Simulation summary

At the HSE06 level, LiO4PSr (P61, hexagonal) shows a calculated band gap of 7.06 eV. At the HSE06 level, P at the Te position in ordered HgS0.5Te0.5 (P-4m2, tetragonal) (1 of 8 replaced) shows a calculated gap between filled and empty levels of 0.000 eV. According to PBEsol, CaH2 (P42/mnm, tetragonal) has a volume of 15.2 Å³ per atom. As measured, CaH2 (Pnma) has a volume of 12.25 Å³/atom (150 K, diffraction). At the r2SCAN level, CaMg2Ag (Cmcm) shows a unscreened plasma energy of free electrons of 5.02 eV, a least unscreened plasma energy over polarisations of 4.09 eV, a lowest plasmon of 9.10 eV, a plasmonic quality −ε1/ε2 at 633 nm of 1.0, a sunlight absorbed by an opaque piece of 23 % and a daylight through a 10 nm film of 30 %. At the a dielectric-dependent hybrid+SOC level, β-Ga2O3/β-Ga1.5In0.5O3, strained to β-In0.25Ga1.75O3 (001) (remark: this method failed a lab check: barrier for holes) shows a hole barrier from the first layer into the second of -0.004 eV. According to r2SCAN+rVV10, AgF12V2 (P-1, triclinic) has an electrons per atom (filled shells, Ag 4d) of 9.2, a band centre from the valence band top (filled shells, Ag 4d) of -1.97 eV, an electrons per atom (filled shells, V 3d) of 2.6, a band centre from the valence band top (filled shells, V 3d) of -4.76 eV, an electrons per atom (filled shells, F 2p) of 5.4 and a band centre from the valence band top (filled shells, F 2p) of -3.14 eV. At the r2SCAN+rVV10 level, a film of 1T'-MoTe2 (001) on hexagonal MoSe2 (0001) shows a shortest distance across of 3.63 Å and an interface dipole of -0.0521 eV. According to r2SCAN, Zr3Si (Pnma) has a mean interband ε2 from 800 to 2500 nm of 38. According to r2SCAN, CaLiSb (Pnma, orthorhombic) has an electrons per atom (filled shells, Sb 5s) of 1.7, a band centre from the valence band top (filled shells, Sb 5s) of -8.86 eV, an electrons per atom (filled shells, Sb 5p) of 4.9 and a band centre from the valence band top (filled shells, Sb 5p) of -1.97 eV. According to r2SCAN, F5SrY (P4/mmm, tetragonal) has a mean Bader charge (Sr) of 1.75 e, a mean Bader charge (Y) of 2.42 e and a mean Bader charge (F) of -0.83 e. At the r2SCAN+rVV10 level, In12Bi3Sb (P4/mmm) shows a unscreened plasma energy of free electrons of 7.31 eV, a least unscreened plasma energy over polarisations of 6.48 eV, a lowest plasmon of 11.34 eV, a plasmonic quality −ε1/ε2 at 633 nm of 1.5, a sunlight absorbed by an opaque piece of 17 % and a daylight through a 10 nm film of 15 %. At the r2SCAN level, AlCSnY2 (P4/mmm, tetragonal) shows a nearest neighbours (Al–C) of 2.02 Å, a nearest neighbours (Y–C) of 2.51 Å and a nearest neighbours (Y–Sn) of 3.22 Å. According to HSE06, AlGaO4Zn (Imma, orthorhombic) has an electronic permittivity of 3.39, a refractive index of 1.84, a birefringence of 0.031, a reflectance below the gap of 0.088 and an electronic polarisability of 7.31 Å³ per formula unit. At the r2SCAN level, BaCuS2SeY (Cmcm, orthorhombic) shows a band centre from the valence band top (filled shells, Se 4p) of -2.96 eV, an electrons per atom (filled shells, S 3p) of 5.0 and a band centre from the valence band top (filled shells, S 3p) of -2.75 eV. At the r2SCAN level, BiCuO3 (P21/c, monoclinic) shows an isochoric specific heat at 298 K of 0.307 J/(g K). At the r2SCAN level, Li3Zn (I4/mmm, tetragonal) shows a density of states within about 0.2 eV of the Fermi level of 0.367 states/eV per atom, a mean Fermi velocity of 8.928 10⁵ m/s, a Drude plasma energy (mean over directions) of 7.042 eV, a Drude plasma energy (in the basal plane) of 7.072 eV, a Drude plasma energy (along c) of 6.982 eV and a resistivity times mean free path, ρλ (mean over directions) of 9.332 10⁻¹⁶ Ω m². According to r2SCAN+rVV10, Br6GaIn3K2 (C2/m, monoclinic) has a hole mass (along c) of 0.38 m_e, a hole mass (along b) of 0.39 m_e and a hole mass (normal to the bc plane) of 11 m_e. According to r2SCAN+rVV10, a film of anti-ThCr2Si2-type La2BiO2 (101) on hexagonal ZnO (11-20) has a shortest distance across of 1.97 Å and an interface dipole of -2.10 eV. At the r2SCAN level, Ag3Ga4Sr2Zn (P-4m2, tetragonal) shows a unscreened plasma energy of free electrons of 5.44 eV, a least unscreened plasma energy over polarisations of 3.99 eV, a lowest plasmon of 11.64 eV, a plasmonic quality −ε1/ε2 at 633 nm of 1.0, a sunlight absorbed by an opaque piece of 29 % and a daylight through a 10 nm film of 33 %. According to DD-RSH-CAM with spin-orbit coupling, LaN3Zn3 (P63/mmc, hexagonal) has a calculated band gap of 2.03 eV. According to r2SCAN+rVV10 with HSE06 band edges, an orthorhombic SrBi2Ta2O9 (100)/orthorhombic Au2O3 (010) stack has a valence offset (film less substrate) of -0.221 eV and a conduction offset (film less substrate) of 1.01 eV. According to r2SCAN+SOC, conduction-band electrons in InMg2O6Ta (R3, rhombohedral) has a Seebeck coefficient at 900 K (doping 1e+18 per cm³) of -755 μV/K, a Seebeck coefficient at 900 K (doping 1e+19 per cm³) of -556 μV/K, a Seebeck coefficient at 900 K (doping 1e+20 per cm³) of -359 μV/K and a Seebeck coefficient at 900 K (doping 1e+21 per cm³) of -169 μV/K. According to r2SCAN, MnCu4Ga (Cmmm) has an electrons per atom (filled shells, Ga 4p) of 3.0 and a band centre from the Fermi level (filled shells, Ga 4p) of -3.92 eV. According to GW (G₀W₀@r2SCAN), Ba2O6TiZr (Fm-3m, cubic) has a calculated least direct gap of 4.16 eV, a quasiparticle weight at valence top of 0.75, a quasiparticle weight at conduction bottom of 0.77, a calculated band gap with spin-orbit coupling of 4.14 eV and a calculated least direct gap with spin-orbit coupling of 4.14 eV. Experimentally, Ba2O6TiZr (alloy, Pm-3m) has a band gap of 3.3 eV (diffuse reflectance). At the PBEsol level, Ti3Au2In (P4/mmm) (at 8 GPa) (remark: doubtful) shows a largest spin moment on one atom of 0.000 μB. At the r2SCAN level, Y4N2S3 (C2/m) (at 600 K) shows a frequency below which heat is carried in 100 nm grains (50%) of 82 cm-1 and a frequency below which heat is carried in 100 nm grains (90%) of 199 cm-1. At the PBEsol level, Sr23BeHf4O32 (Cm) shows a bulk modulus of 87 GPa. According to r2SCAN+rVV10, C9H8MnO8 (P-1) has a Neel temperature of 2.9 K, a mean field temperature of 14 K, a Curie Weiss temperature of -14 K, a magnon bandwidth of 1.3 meV and a fastest magnon speed of 0.57 km/s. At the HSE06+SOC level, holes in CrN3Sr3 (P63/m, hexagonal) shows a Seebeck coefficient at 600 K (doping 1e+18 per cm³) of -10 μV/K, a Seebeck coefficient at 600 K (doping 1e+19 per cm³) of -10 μV/K, a Seebeck coefficient at 600 K (doping 1e+20 per cm³) of -9 μV/K and a Seebeck coefficient at 600 K (doping 1e+21 per cm³) of -5 μV/K. At the r2SCAN level, Au2Ba6N (P21/c, monoclinic) shows a states at the Fermi level of 0.73 per eV per atom. According to r2SCAN+rVV10, BrC7F4N (Pna21, orthorhombic) has a hole mass (along c) of 4.0 m_e, a hole mass (along b) of 4.1 m_e and a hole mass (along a) of 12 m_e. According to PBEsol, GaHfPt6 (P4/mmm, tetragonal) has a formation energy of -0.79 eV per atom.